Formula  Symmetry  System  measured  Functional  Remark  Result
Li16Nb2ON8  R-3, no. 148  -  -  r²SCAN  -  hole mass (in the ab plane) 7.4 m_e; hole mass (along c) 2.5 m_e
CaAg2GaAl  Imm2, no. 44  -  -  r²SCAN  -  mean Bader basin volume (Ca) 14.9 Å³; mean Bader basin volume (Ag) 25.0 Å³; mean Bader basin volume (Ga) 23.8 Å³; mean Bader basin volume (Al) 14.9 Å³
Ba2Pd5Ge4  Fmmm, no. 69  -  -  r²SCAN  -  electrons per atom (filled shells, Ge 4p) 3.0; band centre from the Fermi level (filled shells, Ge 4p) -3.16 eV
Y3AgGa12  P4/mmm, no. 123  neutral Y-site vacancy (V_Y) (site 2 of 2), 32-atom supercell, elemental reference states  -  r²SCAN  -  formation energy 2.83 eV
alpha-AlF3  R-3c  temperature: 300, grain: 20  AlF3 (phase not stated): thermal conductivity = 0.31 W/(m K) (cross-plane, 0.194-0.544 um film on sapphire)  Boltzmann equation in PET-MAD, on a structure that the potential relaxed and DFT didn't  -  mean lattice thermal conductivity at 300 K by the Boltzmann equation in a learned potential 19.55 W/(m K); lattice thermal conductivity in its best direction at 300 K by the Boltzmann equation in a learned potential 24.13 W/(m K); lattice thermal conductivity in its worst direction at 300 K by the Boltzmann equation in a learned potential 17.26 W/(m K); ratio of the best direction's lattice thermal conductivity to the worst's at 300 K by the Boltzmann equation in a learned potential 1.40; mean lattice thermal conductivity with one isotope of each element at 300 K by the Boltzmann equation in a learned potential 19.55 W/(m K); mean width of the phonons, as a share of their frequency, at 300 K by the Boltzmann equation in a learned potential 1.10 %
CaCo3(CO3)4  P1, no. 1  -  -  r²SCAN+U  Some of its fitted couplings may be false, so none of these values can be relied on  Curie Weiss temperature -12 K
Ni5Cu2SiB2  P4/mbm, no. 127  -  -  r²SCAN  -  width of hyperbolic range 0.00 eV; mean interband ε2 from 800 to 2500 nm 49
CsCO2F  P2_1/m, no. 11  -  -  r²SCAN  -  field gradient Vzz (O) -11.9 ×10²¹ V/m²; field gradient's asymmetry (O) 0.71; quadrupole coupling size (O) 7.36 MHz; highest NQR line (O) 2.04 MHz; field gradient Vzz (F) 21.3 ×10²¹ V/m²; field gradient's asymmetry (F) 0.28
Ag3Cu3P2S8  P1  -  -  r²SCAN  -  rms displacement along one axis at 0 K (Ag) 0.054 Å; rms displacement along one axis at 0 K (Cu) 0.055 Å; rms displacement along one axis at 0 K (P) 0.046 Å; rms displacement along one axis at 0 K (S) 0.052 Å
SrTaO3  Imma, no. 74  -  -  GGA-PBEsol  -  density of states within about 0.4 eV of the Fermi level 0.234 states/eV per atom
Ba2MgAl7  P-4m2  neutral Al vacancy (site 1 of 5), 30-atom cell  -  HSE  -  density of states within about 0.4 eV of the Fermi level 0.330 states/eV per atom
CsP4N7  Pnma  -  -  r²SCAN  -  energy above hull 0.0 meV/atom; cohesive energy 4.60 eV/atom; density 4.00 g/cm³
Sr2WO4  I4/mmm, no. 139  (100) plane strained biaxially by +2%  -  GGA-PBEsol  -  volume 14.3 Å³/atom
Rb2TeSe4  C2/m, no. 12  n-type carriers  -  r²SCAN+SOC  The undoped crystal's own electrons and holes change the coefficient by 10 μV/K or more up to 10¹⁸ per cm³ at 900 K, and the second set's often at heavier doping and lower temperature too. Those values hang on the gap, and on giving electrons and holes the same relaxation time. r2SCAN usually makes a gap too narrow. HSE06 gives these bands a gap of 1.62 eV  highest power factor over relaxation time (with a coefficient of at least 100 microvolt per K, 300 K) 12 ×10¹⁰ W/(m K² s)
CaSnTeO6  P-31c, no. 163  -  -  r²SCAN  -  highest polar longitudinal frequency 719 cm-1
AgAu8Ga6  R-3, no. 148  -  -  r²SCAN  -  mean Bader basin volume (Ag) 17.8 Å³; mean Bader basin volume (Au) 22.1 Å³; mean Bader basin volume (Ga) 14.4 Å³
KBaMn3As3  P4/nmm, no. 129  -  -  r²SCAN+rVV10  -  net magnetic moment 0.00 μB/atom
Ga3AsTe3  Cm, no. 8  -  -  r²SCAN+rVV10  -  nearest neighbours (Ga–As) 2.46 Å; nearest neighbours (Ga–Te) 2.54 Å
MoPd4Pt3  Pmmn, no. 59  -  -  r²SCAN  -  permittivity at 633 nm (ε1) -23; permittivity at 633 nm (ε2) 40
(100) Ti2TaNb3 surface  P-1, no. 2  10.4 Å thick layer  -  vdW-DF-cx  -  density of states within about 0.2 eV of the Fermi level 1.392 states/eV per atom
SO2  P2_12_12_1, no. 19  [001]–[010] shear strain: +3%  unstrained SO2 (Aea2): highest zone-centre phonon = 1322 cm⁻¹ (infrared absorption)  PET-MAD-S 1.6+D3(BJ) (machine-learned potential)  without LO-TO splitting  highest zone-center phonon frequency 1322 cm-1
Sr5Te4Se  C2/m, no. 12  -  -  HSE  -  density 4.718 g/cm³; mean distance to the nearest neighbour 3.264 Å; lattice constant a 15.52 Å; lattice constant b 4.673 Å; lattice constant c 11.46 Å; β of the conventional cell 119.5 °
Sn4TeS3  Pm, no. 6  -  -  r²SCAN+rVV10  -  highest phonon frequency 296 cm-1; highest longitudinal phonon frequency at gamma 296 cm-1; mean phonon frequency 132 cm-1; Debye temperature of the mean phonon frequency 254 K; widest phonon gap 14 cm-1; zero point energy 24.6 meV/atom
LaMgRu2Ge2  P4mm, no. 99  -  -  r²SCAN  -  elastic constant (C11) 200 GPa; elastic constant (C12) 65.3 GPa; elastic constant (C13) 51.7 GPa; elastic constant (C33) 121 GPa; elastic constant (C44) 26.8 GPa; elastic constant (C66) 84.5 GPa